Task: estimate the LDA result for monoclinic Cu2GeS3.
Answer: isotropic shear modulus 39.4 GPa, isotropic Young's modulus 104 GPa, isotropic Poisson's ratio 0.317, elastic constant C11 162 GPa, elastic constant C12 67.6 GPa and elastic constant C13 58.0 GPa

Q: What does revTPSS give for hexagonal close-packed Os?
A: The isotropic shear modulus is 290 GPa, the isotropic Young's modulus is 714 GPa, the isotropic Poisson's ratio is 0.231, the elastic constant C11 is 813 GPa, the elastic constant C12 is 248 GPa and the elastic constant C13 is 237 GPa.
In the lab, it shows a shear modulus of 275.2 GPa (single crystal, Hill average of measured single-crystal constants), a Young's modulus of 620 GPa (hexagonal, 298 K), a Poisson's ratio of 0.25 (hcp), a C11 of 749.5 GPa (single crystal, 300 K), a C12 of 229.9 GPa (single crystal, 300 K) and a C13 of 217.8 GPa (single crystal, 300 K).

Task: estimate the r2SCAN+rVV10 result for post-perovskite CaPtO3.
Answer: isotropic shear modulus 82.9 GPa, isotropic Young's modulus 215 GPa, isotropic Poisson's ratio 0.297, elastic constant C11 382 GPa, elastic constant C12 108 GPa and elastic constant C13 75.2 GPa

Task: estimate the AM05 result for InVO4 in Cmcm, orthorhombic.
Answer: isotropic shear modulus 42.2 GPa, isotropic Young's modulus 108 GPa, isotropic Poisson's ratio 0.279, elastic constant C11 198 GPa, elastic constant C12 63.6 GPa and elastic constant C13 69.7 GPa

Q: What does LDA give for CaGeO3 perovskite in Pnma, orthorhombic?
A: The isotropic shear modulus is 114 GPa, the isotropic Young's modulus is 288 GPa, the isotropic Poisson's ratio is 0.263, the elastic constant C11 is 335 GPa, the elastic constant C12 is 129 GPa and the elastic constant C13 is 128 GPa.
Experiment gives it a shear modulus of 109 GPa (perovskite, isotropic aggregate value).

Q: What does revTPSS give for Zr2InC MAX phase?
A: The isotropic shear modulus is 89.7 GPa, the isotropic Young's modulus is 218 GPa, the isotropic Poisson's ratio is 0.216, the elastic constant C11 is 266 GPa, the elastic constant C12 is 66.4 GPa and the elastic constant C13 is 64.6 GPa.

Q: What does LDA give for chalcopyrite CuGaSe2 in I-42d, tetragonal?
A: The isotropic shear modulus is 33.4 GPa, the isotropic Young's modulus is 87.7 GPa, the isotropic Poisson's ratio is 0.312, the elastic constant C11 is 106 GPa, the elastic constant C12 is 64.2 GPa and the elastic constant C13 is 64.0 GPa.

Task: estimate the r2SCAN0 result for chalcopyrite CuGaS2.
Answer: isotropic shear modulus 39.2 GPa, isotropic Young's modulus 102 GPa, isotropic Poisson's ratio 0.300, elastic constant C11 116 GPa, elastic constant C12 66.6 GPa and elastic constant C13 70.0 GPa